Simulation summary

Task: estimate the r²SCAN result for O6PaRa2Sb (R3, No. 146).
Answer: volumetric mass density 8.44 g/cm³ and cohesive energy 5.76 eV atom⁻¹

Task: estimate the PBEsol result for AlAs2B (R3m, No. 160) ((0001)-plane biaxial strain: -0.8%).
Answer: bulk modulus B0 95 GPa

Task: estimate the PBEsol result for a neutral Zn-on-Ga antisite defect in ordered Cd0.5Zn0.5Ga2O4 (F-43m, No. 216) (28-atom host supercell).
Answer: total magnetization of the cell 0.999 μB and maximum local spin moment 0.127 μB

Task: estimate the HSE06 result for cubic SZn ((001) plane strained biaxially by +3%, remaining dimensions unchanged).
Answer: calculated VBM–CBM gap 3.14 eV
As measured, unstrained SZn (zincblende, F-43m) has a band gap of 3.68 eV (300 K).

Task: estimate the PBE result for Ca4Se3S (Pm-3m).
Answer: electron effective mass 0.39 m0

Q: What does r2SCAN+D4 give for r-BN?
A: The cell volume per atom is 8.9 A^3/atom.
Experiment gives BN (F-43m) a volume of 5.91 Å³/atom (diffraction).

Q: What does LDA give for a sheet of In2GaS4 (P3m1) (2 layers)?
A: The cleaving energy is 0.29 J/m².

Task: estimate the r2SCAN+D4 result for AsCl5 (R-3m, No. 166).
Answer: ΔHf -0.59 eV atom⁻¹

Q: What does GFN1-xTB (tight binding) give for α-Ti (P = 10 GPa)?
A: The cell volume per atom is 17.2 A^3/atom.
When Ti (P63/mmc) at ambient pressure is measured, the volume is 17.64 Å³/atom (diffraction).

Task: estimate the AMSET (r2SCAN's bands fitted to HSE06's, with spin-orbit coupling) result for AuBI4 (P-42c, No. 112) (temperature: 300, bands: hse06, carriers: holes, doping: 19).
Answer: relative contribution of polar optical phonons to hole scattering in the pure crystal at 300 K 98 %, inverse hole lifetime due to polar phonons in the impurity-free crystal at 300 K 266.9 per ps and p-type Seebeck coefficient S (10¹⁹ cm⁻³, 300 K, AMSET) 279 μV/K

Task: estimate the PBE+D3(BJ) result for Cd2Sb2Sr (P-3m1, No. 164) (remark: doubtful: it includes the strain energy of another functional's geometry).
Answer: ΔHf -0.49 eV atom⁻¹

Q: What does PBE give for L10 CoNi?
A: The net spin moment is 1.20 μ_B/atom.
When Co0.5Ni0.5 (alloy, fcc, Fm-3m) is measured, the saturation moment per atom is 1.173 μB (298 K).

Q: What does r²SCAN give for MnS3Zn2 (I-4m2, No. 119)?
A: The volumetric mass density is 3.87 g/cm³, the energy above the convex hull of competing phases is 6 meV atom⁻¹ and the cohesive energy is 3.53 eV atom⁻¹.

Task: estimate the PBE result for Si2Sr (R-3m, No. 166) (remark: without LO-TO splitting).
Answer: top zone-centre optical mode 392 1/cm

Task: estimate the PBE result for FeI2 (P-3m1).
Answer: volumetric mass density 4.85 g/cm³, energy above the convex hull of competing phases 58 meV atom⁻¹, cohesive energy 2.61 eV atom⁻¹ and total density of states (TDOS) at EF 0.98 per eV per atom
Experiment gives it a density of 5.315 g/cm³ and a cohesive energy of 2.47 eV per atom (heats of formation).

Task: estimate the r²SCAN result for Hf5Si3 (P63/mcm).
Answer: volumetric mass density 11.05 g/cm³, energy above the convex hull of competing phases 38 meV atom⁻¹, cohesive energy 6.51 eV atom⁻¹ and total density of states (TDOS) at EF 0.36 per eV per atom
In the lab, it shows a density of 10.837 g/cm³ (X-ray).